{"compound": "SnZrS2Se2", "space_group": "Pmn21", "system": "two-dimensional structure, 3 layers", "method": "HISS", "theoretical smallest direct gap [eV]": 1.707}
{"compound": "amorphous Ti67Nb25Si8 oxide", "method": "r²SCAN+rVV10", "remark": "a learned potential made the glass", "harmonic heat capacity (500 K) [J/(g K)]": 0.740, "harmonic heat capacity (600 K) [J/(g K)]": 0.770}
{"compound": "Sb2S3O12", "space_group": "P21/c", "system": "fluorine-on-oxygen substitution (F_O), site 4e at 0.09 0.55 0.24, in the growth that favours it most", "method": "r²SCAN with HSE06 band edges", "formation energy with Fermi level at valence band top (charge +1) [eV]": -1.82, "formation energy with Fermi level at valence band top (charge -1) [eV]": 3.51}
{"compound": "PtPd3Sr4", "space_group": "Pmm2", "method": "r²SCAN", "nearest neighbours (Pd–Pd) [Å]": 2.76, "nearest neighbours (Pd–Pt) [Å]": 2.78, "nearest neighbours (Sr–Pt) [Å]": 3.16, "nearest neighbours (Sr–Pd) [Å]": 3.17}
{"compound": "non-crystalline N40O20Si40", "system": "tin-on-silicon substitution (Sn_Si), mean over sites", "method": "r²SCAN", "remark": "the same calculation in HSE06 failed its lab check in oxides; a learned potential made the glass", "transition level above valence band (+1/0) [eV]": -0.09, "transition level above valence band (0/-1) [eV]": 2.53, "transition level above valence band (-1/-2) [eV]": 2.39, "transition level above valence band (0/-2) [eV]": 2.46}
{"compound": "TaLa2NaSO5", "space_group": "Pc", "method": "r²SCAN", "volume [Å³ per atom]": 17}
{"compound": "BiY3Te2", "space_group": "P-3m1", "method": "r²SCAN+rVV10", "density [g/cm³]": 6.82, "energy above competing phases [meV/atom]": 19, "cohesive energy [eV/atom]": 4.85, "states at Fermi level [per eV per atom]": 0.48}
{"compound": "Nd4N2Te3", "space_group": "Pnma", "method": "r²SCAN+rVV10", "remark": "4f levels left out", "energy above hull [meV/atom]": 0.0, "density [g/cm³]": 6.69, "formation energy with spin-orbit coupling [eV/atom]": -1.771}
{"compound": "NiMg2Br6", "space_group": "C2/m", "system": "chlorine-on-bromine substitution (Cl_Br) (next to 2 Mg and 1 Ni), 1 in 18", "method": "r²SCAN+rVV10", "net spin moment of the cell [μB]": 6, "largest spin moment on one atom [μB]": 1.566}
{"compound": "stannite HgCu2GeTe4", "method": "r²SCAN+rVV10", "formation energy [eV per atom]": -0.1}
{"compound": "ordered Ba0.5Ca0.5Pt", "space_group": "P-6m2", "method": "r²SCAN", "remark": "metallic, and in good metals electrons carry most of the heat", "bulk over shear modulus": 2.77, "longitudinal sound speed [km/s]": 3.22, "transverse sound speed [km/s]": 1.59, "mean sound speed [km/s]": 1.78, "Debye temperature [K]": 176, "minimum lattice thermal conductivity [W/(m K)]": 0.39}
{"compound": "Ag3Cd2", "space_group": "Immm", "system": "-4.5% uniaxial strain along [001], other dimensions held", "method": "GGA-PBEsol", "density of states within about 0.2 eV of the Fermi level [states/eV per atom]": 0.275, "energy relative to the unstrained cell [meV/atom]": 20.20, "uniaxial stress, positive in tension [GPa]": -8.534}
{"compound": "C8H14N2O9Sr", "space_group": "C2/c", "method": "r²SCAN+rVV10", "elastic constant (C46) [GPa]": -1.3}
{"compound": "PdNiZr", "space_group": "C2/m", "method": "r²SCAN", "plasma frequency [eV]": 3.51, "rms Fermi velocity [×10⁵ m/s]": 3.39, "resistivity times mean free path [×10⁻¹⁶ Ω m²]": 15.1, "lowest plasma frequency [eV]": 2.88, "highest plasma frequency [eV]": 3.95, "resistivity times mean free path along best axis [×10⁻¹⁶ Ω m²]": 12.6}
{"compound": "Y2NiF8", "space_group": "C2/m", "system": "(110) surface, 16.5 Å film", "method": "PBEsol+DMFT", "largest lasting moment of a d shell in the paramagnet [μB]": 1.929, "largest instantaneous moment of a d shell [μB]": 1.947}
{"compound": "WGa2N4", "space_group": "Cc", "method": "r²SCAN", "net magnetic moment [μB per atom]": 0.0}
{"compound": "Ni5Ga2Al", "space_group": "Cmmm", "method": "r²SCAN", "states at the Fermi level per eV per atom of its element (Ni 3d)": 0.53, "states at the Fermi level per eV per atom of its element (Ga 4s)": 0.027, "states at the Fermi level per eV per atom of its element (Ga 4p)": 0.28, "states at the Fermi level per eV per atom of its element (Al 3p)": 0.17}
{"compound": "Ga4Cu4Sr", "space_group": "I4/m", "method": "r²SCAN", "mean Bader charge (Sr) [e]": 1.44, "mean Bader charge (Cu) [e]": -0.39, "mean Bader charge (Ga) [e]": 0.02}
{"compound": "GaZnCu2La", "space_group": "I-4m2", "method": "r²SCAN", "permittivity at 633 nm (ε1)": -10, "permittivity at 633 nm (ε2)": 16}
{"compound": "Ce3CI5", "space_group": "P-1", "method": "r²SCAN", "energy above hull [meV/atom]": 0.0, "cohesive energy [eV/atom]": 4.34, "density [g/cm³]": 5.14, "formation energy with spin-orbit coupling [eV/atom]": -1.455}
{"compound": "Mg2SiO4", "space_group": "P-3m1", "system": "+1% biaxial strain in the (0001) plane", "method": "r²SCAN", "remark": "without LO-TO splitting", "highest zone-center phonon frequency [cm⁻¹]": 980, "experiment": "unstrained Mg2SiO4 (Fd-3m): highest zone-centre phonon 834 cm⁻¹ (Raman)"}
{"compound": "Ba4In2F", "space_group": "I4/mmm", "method": "r²SCAN", "formation energy [eV per atom]": -1.2}
{"compound": "TaCu2TlS4", "space_group": "Ama2", "system": "holes", "method": "HSE06+SOC", "Seebeck coefficient at 300 K (doping 1e+18 per cm³) [μV/K]": 612, "Seebeck coefficient at 300 K (doping 1e+19 per cm³) [μV/K]": 415, "Seebeck coefficient at 300 K (doping 1e+20 per cm³) [μV/K]": 232, "Seebeck coefficient at 300 K (doping 1e+21 per cm³) [μV/K]": 87}
{"compound": "C15 Al2Ca", "space_group": "Fd-3m", "method": "LAK", "formation energy [eV per atom]": -0.3, "experiment": "formation enthalpy -100 kJ/mol"}
{"compound": "La2NiAu3Al4", "space_group": "P-4m2", "method": "r²SCAN", "mean Bader charge (La) [e]": 1.59, "mean Bader charge (Ni) [e]": -1.19, "mean Bader charge (Au) [e]": -2.68, "mean Bader charge (Al) [e]": 1.51}
{"compound": "thoreaulite (Ta2SnO6)", "method": "r²SCAN", "electronic permittivity": 5.58, "lowest optical vibration at Γ [cm⁻¹]": 56, "highest vibration at Γ, with the longitudinal shift [cm⁻¹]": 922}
{"compound": "Al2ZnSe3S", "space_group": "P1", "method": "r²SCAN", "energy above hull [meV/atom]": 6, "cohesive energy [eV/atom]": 3.78, "density [g/cm³]": 3.94}
{"compound": "Zr2RuIn", "space_group": "P4/mmm", "system": "at 16 GPa", "method": "PBEsol+DMFT", "largest lasting moment of a d shell in the paramagnet [μB]": 0.067, "largest instantaneous moment of a d shell [μB]": 1.482, "mass enhancement of the quasiparticles": 1.027}
{"compound": "Ag2CdGeTe4", "space_group": "I-4", "method": "r²SCAN+rVV10 and r²SCAN", "largest shear thickness coupling k2 [%]": 0.9, "largest clamped film e31f [C/m²]": 0.16, "largest harvesting figure [GPa]": 0.2}
{"compound": "Cd2SnGeP4", "space_group": "I-4", "system": "C on P's site, in the growth that favours it most", "method": "r²SCAN with HSE06 band edges", "formation energy with Fermi level in mid gap [eV]": 2.55}
{"compound": "CuMg14NiO16", "space_group": "P4/mmm", "method": "r²SCAN+U", "energy above hull [meV/atom]": 17, "density [g/cm³]": 4.01}
{"compound": "Fe3Zn2MgO8", "space_group": "R-3m", "method": "r²SCAN+U", "log moment slope with log volume": 0.03, "hydrostatic bulk modulus [GPa]": 174}